Simulation summary

compound  space group  case  functional  result  experiment
orthorhombic Y4CuSn8  No. 25  Y-site Hf (Hf_{Y}) (site 3 of 4), substitution level 1/8  HSE06  energy of substitution 1.3 eV  -
Sr19Ca  P4/mmm  -  r2SCAN  average Sr Bader charge 0.07 e; average Ca Bader charge -1.28 e  -
orthorhombic MgAgAl  No. 74  -  r2SCAN  average Mg Bader charge 1.56 e; average Ag Bader charge -1.72 e; average Al Bader charge 0.16 e  -
trigonal NaPbMgCl6  No. 163  -  r²SCAN+rVV10  J_s 0.051 T  -
monoclinic Pd3TaTeSe7  No. 6  uniaxial [001] strain of -1.2%  rVV10  calculated E_gap 0.0 eV  -
YZr3C2S2  P3m1  -  r2SCAN  average Y Bader charge 1.71 e; average Zr Bader charge 1.86 e; average C Bader charge -2.22 e; average S Bader charge -1.42 e  -
chalcopyrite silver indium disulfide  No. 122  uniaxial [100] strain of +1%  SevenNet-0 (machine-learned potential)  V/N 25 Å3/atom  unstrained AgInS2 (I-42d): volume = 24.16 Å³/atom (diffraction)
Cmcm Fe3Al2Si4(001) on Fm-3m TaN(100)  -  -  r²SCAN+rVV10  ideal work of separation (W_sep) 3.20 J/m^2; minimum distance across the interface d_min 1.92 Å; interfacial contact potential 0.915 eV  -
orthorhombic LaMgIrZn2  No. 44  -  r2SCAN  Mg quadrupolar coupling constant C_Q (absolute value) 3.73 MHz; frequency of the uppermost Mg NQR line 1.06 MHz  -
orthorhombic Sr2CaTi3O9  No. 42  -  r2SCAN  Ti 3d electron count per atom (filled states) 2.0; band center ε_3d − E_VBM of occupied Ti states -3.27 eV; O 2p electron count per atom (filled states) 5.1; band center ε_2p − E_VBM of occupied O states -2.19 eV  -
perovskite SrHfS3  Pnma  -  r2SCAN  effective mass of electrons 0.55 m₀  -
Cr8Co  I4/mmm  +4.5% biaxial strain in the (001) plane, other dimensions held  PBEsol+DMFT  maximum long-time d-shell magnetic moment in the paramagnetic phase 1.012 μ_B; maximum instantaneous local moment of a d shell 2.078 μ_B  -